DFT results

## Hg2IBr in No. 107
r2SCAN+rVV10 results
ΔE_hull: 4 meV/atom
atomisation energy per atom: 1.49 eV/atom
density ρ: 7.74 g cm⁻³
ΔHf (incl. SOC): -0.380 eV/atom

## K3Na(SO4)2 in No. 164
r2SCAN+rVV10 results
mean atomic volume: 14.1 Å³/atom
experiment: volume = 14.59 Å³/atom (diffraction)

## B13N2 in C2/m
r2SCAN results
slope of ω(P) for the highest-energy phonon: 3.7 cm-1/GPa
mode gamma of the highest-energy phonon: 0.71
bulk modulus: 245 GPa
experiment: B13N2 (related to alpha-rhombohedral boron, R-3m): bulk modulus = 205 GPa (powder, 300 K, synchrotron XRD in diamond-anvil cell to 30 GPa)

## RhNiAl in No. 156
HSE06 results
remark: doubtful
formation energy from the elements: -0.24 eV/atom

## Zr7Zn in No. 225
r2SCAN results
shortest Zr–Zn bond length: 3.15 Å
closest Zr–Zr contact distance: 3.15 Å

## NaCoFeF6 in No. 163
r2SCAN+U results
⟨μ_spin(Co)⟩ including induced moments: 3 Bohr magnetons
⟨μ_spin(Fe)⟩ including induced moments: 5 Bohr magnetons

## IrGe in No. 166
r2SCAN+SOC results
electronic density of states near the Fermi level (within about 0.2 eV): 0.474 states/eV per atom
average band velocity magnitude at EF: 5.973 10⁵ m/s

## MgAg7Zn5 in No. 44
r2SCAN results
imaginary part of the dielectric constant due to interband transitions at 0.5 eV: 91
imaginary part of the dielectric constant due to interband transitions at 0.75 eV: 36
imaginary part of the dielectric constant due to interband transitions at 1 eV: 29
imaginary part of the dielectric constant due to interband transitions at 1.25 eV: 26
imaginary part of the dielectric constant due to interband transitions at 1.5 eV: 24
imaginary part of the dielectric constant due to interband transitions at 2 eV: 20

## ZrIrRhIn in No. 119
r2SCAN results
formation energy from the elements: -0.80 eV/atom

## PdAgAu2 in No. 123
r2SCAN results
Pd 4d contribution to N(EF) in states per eV per Pd atom: 0.51
Ag 4d contribution to N(EF) in states per eV per Ag atom: 0.038
Au 5d contribution to N(EF) in states per eV per Au atom: 0.12

## ZrNb3O6 in No. 148
HSE06+SOC results
S (undoped, 900 K): 266 μV K⁻¹

## Yb2O2(CN2) in P-3m1
r2SCAN results
relative change in magnetic moment per unit volumetric strain, (dM/M)/(dV/V): 0.02
hydrostatic bulk modulus: 134 GPa

## Zr3Co3GeSi2 in No. 189
r2SCAN results
formation energy from the elements: -0.72 eV/atom

## PtGeS3 in No. 12, at 300 K
r2SCAN+rVV10 results
median group velocity of heat-carrying phonons along the direction of highest thermal conductivity: 2.9 km s⁻¹
κ-weighted median phonon lifetime for transport along the most conductive direction: 26 ps

## RbAg2TeCl8 in P-1
r2SCAN+rVV10 shifted to the HSE06 gap results
index of refraction at 589 nm for light polarized 39° from the c-axis: 1.88
refractive index for 589 nm light polarised at an angle of 49° to the b-axis: 1.99
refractive index at 589 nm in a direction 34° from the a axis: 2.18

## Sb2S6O21 in No. 2, self-trapped hole (STH)
r2SCAN+rVV10 results
trapping energy E_trap: 1.20 eV
Et − Ev: 2.86 eV
distortion energy E_dist: 1.66 eV